Simulation summary

1. Ti2Pd (space group #63): r²SCAN formation enthalpy -0.36 eV per atom
2. CoNiGa2 (space group #225): r²SCAN magnetic moment per atom 0.34 μB/atom
3. NbAg (space group #123): GGA-PBEsol optical reflectivity at a wavelength of 589 nm 58.57 %, 589 nm refractive index 2.311, Im(ñ) at 589 nm 3.369, 193 nm refractive index 1.203, Im(ñ) at 193 nm 1.946
4. MoPo2 (space group #194): r2SCAN+D4 magnetic moment per atom 0.00 μB/atom
5. LaPd3Ga4 (space group #123): r²SCAN DOS(E_F) 0.48 per eV per atom
6. Ia-3 indium oxide (100)/P63mc cadmium selenide (11-20) interface: r2SCAN+rVV10 smallest cross-interface atomic separation 2.14 Å
7. a-(HfO2)0.782(Al2O3)0.117(TiO2)0.101: r2SCAN+rVV10 (remark: a learned potential made the glass) harmonic specific heat at 500 K 0.385 J/g·K, harmonic specific heat at 600 K 0.400 J/g·K
8. HgSn2Bi2 (space group #127): r2SCAN+rVV10 unscreened plasma energy of the conduction electrons 5.75 eV, minimum Drude plasma frequency over polarization directions 4.85 eV, energy of the lowest plasmon mode 12.30 eV, plasmonic FOM (−Re ε/Im ε) at 633 nm 0.50, solar absorptance at zero transmittance 26 %, fraction of daylight transmitted by a 10-nm-thick film 12 %
9. BaNb2O6 (space group Pmma), (001) surface, ending in 2 O over Nb2O2: r²SCAN outward shift δz of outer O atoms with respect to mid-slab 0.13 Å
10. MoO3 (space group #173), ε_biax = +2.4% in the (10-10) plane, all other strains zero: GGA-PBEsol computed band gap 2.11 eV [measured: unstrained MoO3 (orthorhombic alpha-MoO3, Pnma): band gap 3.2 eV]
11. K2NaNpO4 (space group #10): r2SCAN+U E_hull 0.0 meV/atom, density 5.23 g cm⁻³
12. Pbam lead zirconate (100) covered by Fm-3m lead fluoride (110): r2SCAN+rVV10 with HSE06 band edges barrier height for holes going from PbF2 to PbZrO3 -1.61 eV
13. (NH4)4(UO2)2(C2O4)3(SCN)2·2H2O (space group P-1): r2SCAN+rVV10 E_hull 74 meV/atom, cohesive energy 4.79 eV per atom, density 2.93 g cm⁻³, formation energy E_f calculated with spin–orbit coupling (SOC) -1.100 eV per atom
14. NbIr3Al2 (space group #123): r²SCAN stiffness coefficient c11 478 GPa, stiffness coefficient c12 134 GPa, stiffness coefficient c13 180 GPa, stiffness coefficient c33 423 GPa, stiffness coefficient c44 159 GPa, stiffness coefficient c66 125 GPa
15. ScMg3 (space group Pm-3m): r²SCAN plasma frequency ω_p 3.61 eV, Fermi velocity v_F (rms) 3.23 ×10⁵ m/s, ρλ 14.5 ×10⁻¹⁶ Ω m²
16. V2C (space group Pnma): r²SCAN unscreened plasma energy of the conduction electrons 2.08 eV, minimum Drude plasma frequency over polarization directions 2.01 eV, energy of the lowest plasmon mode 12.84 eV, solar absorptance at zero transmittance 41 %, fraction of daylight transmitted by a 10-nm-thick film 17 %, width of the photon-energy range with hyperbolic dispersion 0.00 eV
17. Rb2ReCl6 (space group #225), (111) facet, 11.5 Å slab: HSE06 (remark: not the ground state) magnetic moment per atom 0.33 μB/atom
18. SrMgIn3 (space group #119): r²SCAN density 5.423 g cm⁻³, average nearest-neighbor distance 3.019 Å, unit-cell edge length a 4.702 Å, lattice constant c 12.64 Å, average first-shell bond length around the In site 2.917 Å [measured: a = 4.689, c = 12.629 Å (single crystal, single-crystal X-ray diffraction)]
19. Pd8Zn (space group #139): GFN1-xTB (tight binding) Voigt–Reuss–Hill shear modulus 18.04 GPa, Young's modulus (Voigt–Reuss–Hill average) 51.56 GPa, elastic stiffness coefficient c11 150.1 GPa, elastic stiffness coefficient c12 99.12 GPa, elastic stiffness coefficient c13 114.5 GPa, elastic stiffness coefficient c33 133.1 GPa
20. Ba2Ir2RhAuB4 (space group #21): PET-OMat-S (machine-learned potential) bulk modulus K 93 GPa
21. YNiGa (space group P-62m): r²SCAN plasma frequency ω_p 4.10 eV, Fermi velocity v_F (rms) 3.83 ×10⁵ m/s, ρλ 12.5 ×10⁻¹⁶ Ω m², min. plasma freq. 3.46 eV, maximum plasma frequency 5.14 eV, ρ_0λ along the best axis 8.25 ×10⁻¹⁶ Ω m²
22. TaNb2Mn (space group Immm): GGA-PBEsol atomic volume 15.7 Å^3/atom
23. Sr2Ag4GeSb3 (space group #115): r2SCAN+rVV10 real part of the relative permittivity at 633 nm 5.0, imaginary part of the dielectric constant at a wavelength of 633 nm 12
24. BaAgAl3 (space group #107): r²SCAN electron-phonon resistivity at 300 K 24.1 μΩ·cm